Computed values

With r2SCAN, we obtain for C15 Pd₂Sr an electron–phonon coupling constant λ of 0.14, a share of the total EPC constant due to the three lowest-frequency phonon branches of 27 %, a superconducting transition temperature of 0.00 K, an anisotropic superconducting transition temperature of 0.00 K, an electronic heat capacity coefficient renormalised by electron-phonon coupling of 2.3 mJ/(K² mol of formula units) and a DOS at EF summed over both spin channels of 0.29 per eV per atom. With r2SCAN, we obtain for PdTe2 in P-3m1 an electron–phonon coupling constant λ of 0.56, a share of the total EPC constant due to the three lowest-frequency phonon branches of 55 %, a superconducting transition temperature of 1.2 K, an anisotropic superconducting transition temperature of 1.5 K, a McMillan Tc of 1.4 K and a superconducting transition temperature from the Allen–Dynes formula of 1.4 K. Experimentally, PdTe2 (P-3m1) has an electron–phonon coupling constant of 0.572 (by McMillan's formula, McMillan equation) and a superconducting temperature of 1.69 K (C6). With r2SCAN, we obtain for Ir₃YB₂ in P6/mmm an electron–phonon coupling constant λ of 0.98, a share of the total EPC constant due to the three lowest-frequency phonon branches of 65 %, a superconducting transition temperature of 5.9 K, an anisotropic superconducting transition temperature of 7.3 K, a McMillan Tc of 6.5 K and a superconducting transition temperature from the Allen–Dynes formula of 6.9 K. Calculations on W₇Ti in P4/mmm with r2SCAN yield an electron–phonon coupling constant λ of 0.17, a share of the total EPC constant due to the three lowest-frequency phonon branches of 15 %, a superconducting transition temperature of 0.00 K, an anisotropic superconducting transition temperature of 0.00 K, an electronic heat capacity coefficient renormalised by electron-phonon coupling of 7.6 mJ/(K² mol of formula units) and a DOS at EF summed over both spin channels of 0.34 per eV per atom. With r2SCAN, we obtain for Hg₃Zr in Pm-3m an electron–phonon coupling constant λ of 0.63, a share of the total EPC constant due to the three lowest-frequency phonon branches of 30 %, a superconducting transition temperature of 1.6 K, an anisotropic superconducting transition temperature of 1.9 K, a McMillan Tc of 1.8 K and a superconducting transition temperature from the Allen–Dynes formula of 1.9 K. Experiment gives it a superconducting temperature of 3.28 K. With r2SCAN, we obtain for Nb4NiP in P4/mcc an electron–phonon coupling constant λ of 0.53, a share of the total EPC constant due to the three lowest-frequency phonon branches of 15 %, a superconducting transition temperature of 2.0 K, an anisotropic superconducting transition temperature of 2.2 K, a McMillan Tc of 2.2 K and a superconducting transition temperature from the Allen–Dynes formula of 2.2 K. With r2SCAN, we obtain for CuBa in P6₃/mmc an electron–phonon coupling constant λ of 0.18, a share of the total EPC constant due to the three lowest-frequency phonon branches of 17 %, a superconducting transition temperature of 0.00 K, an anisotropic superconducting transition temperature of 0.00 K, an electronic heat capacity coefficient renormalised by electron-phonon coupling of 2.4 mJ/(K² mol of formula units) and a DOS at EF summed over both spin channels of 0.43 per eV per atom. With r2SCAN, we obtain for Nb5Si3B in P63/mcm an electron–phonon coupling constant λ of 0.47, a share of the total EPC constant due to the three lowest-frequency phonon branches of 7 %, a superconducting transition temperature of 1.3 K, an anisotropic superconducting transition temperature of 1.4 K, a McMillan Tc of 1.5 K and a superconducting transition temperature from the Allen–Dynes formula of 1.5 K. Calculations on Zn₄Ag₈Ca in I4/mmm with r2SCAN yield an electron–phonon coupling constant λ of 0.31, a share of the total EPC constant due to the three lowest-frequency phonon branches of 14 %, a superconducting transition temperature of 0.00 K, an anisotropic superconducting transition temperature of 0.00 K, an electronic heat capacity coefficient renormalised by electron-phonon coupling of 13 mJ/(K² mol of formula units) and a DOS at EF summed over both spin channels of 0.31 per eV per atom. Calculations on Ga₂Sc₂Te in R-3m with r2SCAN yield an electron–phonon coupling constant λ of 0.11, a share of the total EPC constant due to the three lowest-frequency phonon branches of 19 %, a superconducting transition temperature of 0.00 K, an anisotropic superconducting transition temperature of 0.00 K, an electronic heat capacity coefficient renormalised by electron-phonon coupling of 2.1 mJ/(K² mol of formula units) and a DOS at EF summed over both spin channels of 0.16 per eV per atom. Calculations on 1T-titanium(IV) telluride in P-3m1 with PBEsol + SOC yield an electron–phonon coupling constant λ of 0.37, a share of the total EPC constant due to the three lowest-frequency phonon branches of 30 %, a superconducting transition temperature of 0.12 K, an anisotropic superconducting transition temperature of 0.18 K, a McMillan Tc of 0.14 K and a superconducting transition temperature from the Allen–Dynes formula of 0.15 K. Calculations on Pd₉ZrLa₂ in P4/mmm with r2SCAN yield an electron–phonon coupling constant λ of 0.13, a share of the total EPC constant due to the three lowest-frequency phonon branches of 14 %, a superconducting transition temperature of 0.00 K, an anisotropic superconducting transition temperature of 0.00 K, an electronic heat capacity coefficient renormalised by electron-phonon coupling of 7.7 mJ/(K² mol of formula units) and a DOS at EF summed over both spin channels of 0.24 per eV per atom.